First-principles data

linear response in PBEsol gives the Li-Hg-Sn compound Li₂HgSn [No. 225] an electron-phonon coupling parameter λ_el-ph of 0.93.
PBE gives cubic cadmium telluride (+1% biaxial strain in the (001) plane) a volume of 36.5 Å³ per atom. Experiment gives unstrained CdTe (F-43m) a volume of 34.01 Å³/atom (diffraction).
PBEsol gives Li3Sb [Fm-3m] (-1% uniaxial strain along [111]) (remark: without LO-TO splitting) a highest-frequency Γ mode without LO–TO splitting of 357 1/cm.
PBEsol gives the palladium nickel silicide PdNiSi₄ [No. 123] a lowest zone-center optical phonon frequency (negative if imaginary) of 106.2 1/cm, a phonon-limited basal-plane resistivity at 300 K of 20.43 uOhm cm, a c-axis resistivity due to electron-phonon scattering at 300 K of 17.08 uOhm cm, a λ of 0.476 and a mean free path of electrons at 300 K of 7.794 nm.
PBEsol gives the sodium mercury oxide Na₂HgO₂ [No. 139] a lowest zone-center optical phonon frequency (negative if imaginary) of 103.9 1/cm, a lattice thermal conductivity (κ_xx + κ_yy + κ_zz)/3 at 300 K of 4.986 W/m-K, a basal-plane (⊥ c) lattice thermal conductivity at T = 300 K of 4.350 W/m-K, a lattice thermal conductivity in the c direction at 300 K of 6.257 W/m-K and an average lattice thermal conductivity of the isotopically pure crystal at 300 K of 5.015 W/m-K.
r2SCAN gives the thorium ruthenium boride ThRu₄B₄ [No. 86] (no spin) an E_f of -0.57 eV per atom.
r2SCAN predicts that the barium iridium platinum boride Ba₂Ir₂Pt₂B [No. 44] has an E_f of -0.55 eV per atom.
PBE predicts that Hf₅C₂N₃ [No. 166] (-1.5% biaxial strain in the (0001) plane) has a calculated band-gap energy of 0.00 eV.
r2SCAN predicts that the rubidium sodium iron oxide RbNaFe₂O₄ [No. 7] has a volume of 15.7 Å³ per atom.
r2SCAN with independent particles and HSE06's gap predicts that WSb₂O₆ [No. 7] (gap: HSE06, wavelength: 1310, thickness: 500) has an ion-clamped dielectric constant within the independent-particle approximation (IPA) of 5.29.
PBE predicts that the barium chromium selenide BaCrSe₂ [No. 62] has a net spin moment of 0.00 μ_B/atom.
r2SCAN+rVV10 gives the mercury molybdenum selenide HgMo₃Se₆ [No. 187] a static dielectric constant ε_0 of 14.2.
r2SCAN predicts that the Zr-Zn-Ga compound ZrZnGa₂ [No. 123] has a theoretical density of 7.44 g/cm^3, a cohesive energy (E_coh) of 3.74 eV per atom and a density of states at the Fermi level of 0.223 per eV per atom.
r2SCANh gives Ba₂InSbO₆ [No. 225] a calculated smallest direct band-gap energy E_g,dir of 2.64 eV, a theoretical density of 7.14 g/cm^3 and a signed distance to the hull of all other phases (positive above) of -78 meV per atom. Experimentally, Ba2InSbO6 (tetragonal) has a density of 7.33 g/cm³.
r2SCAN gives the Cr-Cu-Ga compound CrCuGa [No. 194] a signed distance to the hull of all other phases (positive above) of 2 meV per atom and a density of states at the Fermi level of 0.47 per eV per atom.
r2SCAN+rVV10 predicts that the lithium silver cadmium oxide LiAgCdO₂ [No. 12] has an E_f of -1.13 eV per atom.
r2SCAN+U gives lithium chromium oxide [No. 227] a volume of 8.7 Å³ per atom. In the lab, LiCrO2 (R-3m) shows a volume of 8.76 Å³/atom (diffraction).
r2SCAN predicts that the potassium manganese arsenide KMnAs [No. 129] has a volume of 24.8 Å³ per atom.
PBEsol predicts that metacinnabar (mercuric sulfide) (remark: doubtful) has a mean linear thermal expansivity at 300 K of 2.842 ×10⁻⁶ K⁻¹. In the lab, it shows a linear thermal expansion coefficient of 7.7 10⁻⁶/K (zincblende, 300 K).
r2SCAN+rVV10 gives sylvite (potassium chloride) a c-axis lattice thermal conductivity at 300 K from the Boltzmann transport equation with r2SCAN of 6.90 W/m-K. Measurements on it find a thermal conductivity of 6.69 W/(m K) (NaCl type, single crystal).
r2SCAN predicts that the Ta-Nb-Sn compound TaNbSn [No. 151] has a net spin moment of 0.00 μ_B/atom.
PET-OMat-S (machine-learned potential) predicts that the iron cobalt boride FeCoB₂ [No. 38] has a bulk modulus B_0 of 281 GPa.
r2SCAN+U gives NiP₂O₅F₂ [No. 5] a volume of 13.1 Å³ per atom.
r2SCAN gives the lithium calcium iron nitride LiCa₃Fe₂N₃ [No. 66] a volume of 15.6 Å³ per atom.